Simulation summary

crystal, space group, case, expt., functional, result
tetragonal CoGaO₄Rh, P4₁22, at 300 K, -, r2SCAN+U, lattice thermal conductivity within one 100 nm grain (a) 11 W/(m K); lattice thermal conductivity within one 100 nm grain (b) 11 W/(m K); lattice thermal conductivity within one 100 nm grain (c) 12 W/(m K)
Pd2MnSn, Fm-3m, -, "ordered moment 4.23 μB (for Mn, magnetic and neutron diffraction study)", BEEF-vdW, spin moment of Mn 4.09 μB